{"compound": "hexagonal Cu5Si3", "space_group": "P6_3/mcm, #193", "method": "DFT (r2SCAN)", "volume [Å³/atom]": 12.7}
{"compound": "orthorhombic BiMo3Te3", "space_group": "Imma, #74", "method": "r2SCAN+rVV10", "volume [Å³/atom]": 27.8}
{"compound": "DyZr3N2", "space_group": "P2/m", "method": "DFT (r2SCAN)", "volume [Å³/atom]": 17.0}
{"compound": "La2Zn5Al", "space_group": "Cmcm", "method": "DFT (r2SCAN)", "volume [Å³/atom]": 21.0}
{"compound": "CsCl-type PdIn", "system": "-1% biaxial strain in the (111) plane", "method": "hybrid DFT (HSE06)", "volume [Å³/atom]": 17.3}
{"compound": "rhombohedral Mo2V2C3", "space_group": "R3m, #160", "method": "DFT (r2SCAN)", "volume [Å³/atom]": 10.5}
{"compound": "tetragonal ErVO4", "space_group": "I4_1/a, #88", "method": "DFT (r2SCAN)", "volume [Å³/atom]": 11.5, "experiment": "ErVO4 (I41/amd): volume = 13.17 Å³/atom (diffraction)"}
{"compound": "tetragonal LaMg4Tl2", "space_group": "P4_2/mnm, #136", "method": "DFT (r2SCAN)", "volume [Å³/atom]": 25.4}
{"compound": "MgSc3Ni2", "space_group": "P4/mmm", "method": "DFT (PBEsol)", "volume [Å³/atom]": 17.9}
{"compound": "YRh2Pd3", "space_group": "Cmmm", "method": "DFT (r2SCAN)", "volume [Å³/atom]": 17.2}
{"compound": "monoclinic C2H8NO2P", "space_group": "P2_1/c, #14", "method": "rVV10", "volume [Å³/atom]": 8.4}
{"compound": "Fe0.5Cr1.5O3", "space_group": "R-3c, #167", "system": "random substitutional alloy", "method": "r2SCAN+U", "volume [Å³/atom]": 9.8}
{"compound": "tetragonal YScVAsO8", "space_group": "I-4m2, #119", "method": "hybrid DFT (HSE06)", "volume [Å³/atom]": 12.5}
{"compound": "Cu2MgSiSe2S2", "space_group": "C2", "method": "hybrid DFT (HSE06)", "volume [Å³/atom]": 20.5}
{"compound": "orthorhombic Nb11Os", "space_group": "Immm, #71", "system": "at 3 GPa", "method": "r2SCAN+SOC", "volume [Å³/atom]": 17.3}
{"compound": "monoclinic HfTiSe4", "space_group": "P2/m, #10", "system": "at 4 GPa", "method": "vdW-DF2", "volume [Å³/atom]": 23.8}